{"formula": "half-Heusler CoVGe", "xc": "HSE06", "lowest q = 0 optical phonon frequency ν_opt (minus sign if imaginary) [cm^-1]": 262.9}
{"formula": "N₃SO₂F", "sg": "Cc", "case": "at 1.5 GPa", "xc": "PET-OMAD-S+D3(BJ) (machine-learned potential)", "lowest q = 0 optical phonon frequency ν_opt (minus sign if imaginary) [cm^-1]": 53.63}
{"formula": "NiVBaP₂", "sg": "I4̄m2", "case": "-0.8% biaxial strain in the (110) plane", "xc": "r2SCAN", "lowest q = 0 optical phonon frequency ν_opt (minus sign if imaginary) [cm^-1]": 85.91}
{"formula": "Cu2ScAlSe4", "sg": "I-42m", "case": "+0.5% biaxial strain in the (001) plane", "xc": "PBEsol", "lowest q = 0 optical phonon frequency ν_opt (minus sign if imaginary) [cm^-1]": 46.33}
{"formula": "GaIn₃Se₃S", "sg": "Cm", "case": "at 4 GPa", "xc": "r2SCAN+D3(BJ)", "lowest q = 0 optical phonon frequency ν_opt (minus sign if imaginary) [cm^-1]": 45.17}
{"formula": "AlGaIn₂P₃Sb", "sg": "Cm", "case": "+1% biaxial strain in the (001) plane", "xc": "r2SCAN", "lowest q = 0 optical phonon frequency ν_opt (minus sign if imaginary) [cm^-1]": 62.97}
{"formula": "CdB₂SiO₆", "sg": "R3̄", "xc": "r2SCAN", "lowest q = 0 optical phonon frequency ν_opt (minus sign if imaginary) [cm^-1]": 152.2, "orientationally averaged electronic relative permittivity ε_r,∞": 3.257, "static refractive index n(0) averaged over directions": 1.805, "extraordinary minus ordinary refractive index": -0.085}
{"formula": "Al₄Ir₆VTa", "sg": "I4/mmm", "case": "-1.2% uniaxial strain along [001]", "xc": "PBEsol", "lowest q = 0 optical phonon frequency ν_opt (minus sign if imaginary) [cm^-1]": 89.70}
{"formula": "Al₅P₄As", "sg": "Imm2", "xc": "PBEsol", "lowest q = 0 optical phonon frequency ν_opt (minus sign if imaginary) [cm^-1]": 86.81}
{"formula": "CuNiTe", "sg": "F4̄3m", "xc": "PBEsol", "lowest q = 0 optical phonon frequency ν_opt (minus sign if imaginary) [cm^-1]": 127.9, "EPC constant λ": 0.453, "conduction-electron mean free path at 300 K [nm]": 6.241}
{"formula": "Sn₄SSe₂Te", "sg": "P2/m", "xc": "r2SCAN", "lowest q = 0 optical phonon frequency ν_opt (minus sign if imaginary) [cm^-1]": -90.60}
{"formula": "B19 IrW", "case": "-1.5% biaxial strain in the (010) plane", "xc": "HSE06", "lowest q = 0 optical phonon frequency ν_opt (minus sign if imaginary) [cm^-1]": 79.70}
{"formula": "V₃HfC₄", "sg": "Pm3̄m", "xc": "GFN1-xTB (tight binding)", "lowest q = 0 optical phonon frequency ν_opt (minus sign if imaginary) [cm^-1]": 104.3}
{"formula": "CdAuBaGe₂", "sg": "I4̄m2", "xc": "SevenNet-0 (machine-learned potential)", "lowest q = 0 optical phonon frequency ν_opt (minus sign if imaginary) [cm^-1]": -26.03}
{"formula": "tetragonal CuSrO₂", "case": "-1.6% biaxial strain in the (001) plane", "xc": "PBEsol", "lowest q = 0 optical phonon frequency ν_opt (minus sign if imaginary) [cm^-1]": 150.5}
{"formula": "Ga₄NAs₃", "sg": "Amm2", "xc": "PET-OMAD-S (machine-learned potential)", "lowest q = 0 optical phonon frequency ν_opt (minus sign if imaginary) [cm^-1]": 38.58}
{"formula": "Zn₃MgSe₂Te₂", "sg": "P3m1", "case": "-3.6% biaxial strain in the (0001) plane, other dimensions held", "xc": "HSE06", "lowest q = 0 optical phonon frequency ν_opt (minus sign if imaginary) [cm^-1]": 25.98}
{"formula": "AgW₄", "sg": "I4/mmm", "xc": "EAM (force field)", "remark": "doubtful: it relaxed to a cell whose proportions differ from the given one's by over 8%", "lowest q = 0 optical phonon frequency ν_opt (minus sign if imaginary) [cm^-1]": 105.4}
{"formula": "PbCl2", "sg": "P21/m", "case": "+1.5% biaxial strain in the (100) plane", "xc": "r2SCAN", "lowest q = 0 optical phonon frequency ν_opt (minus sign if imaginary) [cm^-1]": 36.88}
{"formula": "AlZnPt₂Sr", "sg": "I4̄m2", "xc": "MACE-MPA-0 (machine-learned potential)", "lowest q = 0 optical phonon frequency ν_opt (minus sign if imaginary) [cm^-1]": 77.34}
{"formula": "InRhHf₄", "sg": "P4/mmm", "case": "+2.4% biaxial strain in the (001) plane, other dimensions held", "xc": "r2SCAN", "lowest q = 0 optical phonon frequency ν_opt (minus sign if imaginary) [cm^-1]": 48.56}
{"formula": "AuCs₃Br₂", "sg": "I4/mmm", "xc": "N12", "lowest q = 0 optical phonon frequency ν_opt (minus sign if imaginary) [cm^-1]": 22.66}
{"formula": "Pd₃W", "sg": "I4/mmm", "case": "on the lattice of NbPd3", "xc": "PET-OMat-S (machine-learned potential)", "lowest q = 0 optical phonon frequency ν_opt (minus sign if imaginary) [cm^-1]": 92.05}
{"formula": "GaInS₃", "sg": "Cmc2₁", "xc": "HSE06+D3", "lowest q = 0 optical phonon frequency ν_opt (minus sign if imaginary) [cm^-1]": 40.37}
{"formula": "Ni₂Pt₇", "sg": "P3̄1m", "xc": "PBEsol", "lowest q = 0 optical phonon frequency ν_opt (minus sign if imaginary) [cm^-1]": 67.31}
{"formula": "SnZnAg₂S₄", "sg": "I4̄2m", "case": "-1% biaxial strain in the (110) plane", "xc": "PET-OMAD-S (machine-learned potential)", "lowest q = 0 optical phonon frequency ν_opt (minus sign if imaginary) [cm^-1]": 48.01}
{"formula": "cubic perovskite TaKO₃", "case": "-1% uniaxial strain along [111]", "observed": "unstrained TaKO3 (Pm-3m): thermal conductivity = 13.4 W/(m K) (300 K, 3-omega), thermal conductivity = 13.1 W/(m K) (300 K)", "xc": "PET-OMAD-S (machine-learned potential)", "lowest q = 0 optical phonon frequency ν_opt (minus sign if imaginary) [cm^-1]": 111.9, "isotropic average of the lattice thermal conductivity tensor at 300 K [W m-1 K-1]": 15.72, "lattice contribution to the thermal conductivity normal to the c axis at 300 K [W m-1 K-1]": 15.94, "c-axis lattice thermal conductivity at 300 K [W m-1 K-1]": 15.28, "mean κ_lat of the monoisotopic crystal at T = 300 K [W m-1 K-1]": 15.80}
{"formula": "Ga₂CuAuO₄", "sg": "P6̄m2", "xc": "MACE-MPA-0 (machine-learned potential)", "lowest q = 0 optical phonon frequency ν_opt (minus sign if imaginary) [cm^-1]": 46.26}
{"formula": "Mg₂GeSiP₄", "sg": "I4̄", "case": "on the lattice of Mg2SnSiP4", "xc": "HSE06", "lowest q = 0 optical phonon frequency ν_opt (minus sign if imaginary) [cm^-1]": 131.2}
{"formula": "InAuCa₂", "sg": "P4/mmm", "xc": "PET-MAD-S 1.6 (machine-learned potential)", "lowest q = 0 optical phonon frequency ν_opt (minus sign if imaginary) [cm^-1]": 65.30}
{"formula": "HgAg₂GeS₃Te", "sg": "Cm", "xc": "PBEsol", "lowest q = 0 optical phonon frequency ν_opt (minus sign if imaginary) [cm^-1]": 21.78}
{"formula": "GaIn₅Se₃S₃", "sg": "P3m1", "case": "+0.75% biaxial strain in the (0001) plane", "xc": "r2SCAN+D3(BJ)", "lowest q = 0 optical phonon frequency ν_opt (minus sign if imaginary) [cm^-1]": 15.83}